First-principles data

1. B2 ScCu (Pm3̄m, no. 221): r²SCAN average DOS within approximately ±0.4 eV of the Fermi level 0.677 states/eV per atom
2. orthorhombic ScNi₂Si₂ (Fmmm, no. 69): r²SCAN average DOS within approximately ±0.4 eV of the Fermi level 0.618 states/eV per atom
3. B2 RhAl: GGA-PBE average DOS within approximately ±0.4 eV of the Fermi level 0.300 states/eV per atom
4. Ba2YCu3O8 (P4/mmm), +2% biaxial strain in the (001) plane: GGA-PBEsol average DOS within approximately ±0.4 eV of the Fermi level 0.547 states/eV per atom, elastic strain energy 9.317 meV per atom, mean in-plane normal stress in the tension-positive convention 6.285 GPa
5. bcc V: GGA-PBEsol average DOS within approximately ±0.4 eV of the Fermi level 1.573 states/eV per atom, direction-averaged Drude plasma frequency 8.438 eV, orientationally averaged ρλ figure of merit 3.359 10⁻¹⁶ Ω m² [experiment: plasma energy 5.16 eV (Drude fit by eye to infrared optical constants)]
6. cubic TaW (Pm3̄m, no. 221): DFT-LDA average DOS within approximately ±0.4 eV of the Fermi level 0.703 states/eV per atom, ΔH_mix from the Im3̄m end members W and Ta -114.4 meV per atom
7. orthorhombic As: DFT-LDA average DOS within approximately ±0.4 eV of the Fermi level 0.130 states/eV per atom
8. Y3TiN4 (Pm-3m): GGA-PBEsol (remark: doubtful) average DOS within approximately ±0.4 eV of the Fermi level 0.202 states/eV per atom
9. cubic Ag (Fm3̄m, no. 225): r²SCAN average DOS within approximately ±0.4 eV of the Fermi level 0.273 states/eV per atom
10. MoNbS4, sheet: DFT-LDA (remark: doubtful) average DOS within approximately ±0.4 eV of the Fermi level 0.468 states/eV per atom
11. cubic Ti₄Cu₂O (F4̄3m, no. 216): DFT-LDA average DOS within approximately ±0.4 eV of the Fermi level 1.048 states/eV per atom
12. MnP-type PdGe, Si on the Ge site, doped with 25% silicon: PBE+SOC average DOS within approximately ±0.4 eV of the Fermi level 0.290 states/eV per atom
13. monoclinic NbAsP (Cm, no. 8): DFT-LDA average DOS within approximately ±0.4 eV of the Fermi level 0.154 states/eV per atom
14. NbMoSe4 (P-6m2), neutral Nb interstitial, 24-atom cell: PBE+D3(BJ) (remark: doubtful) average DOS within approximately ±0.4 eV of the Fermi level 0.308 states/eV per atom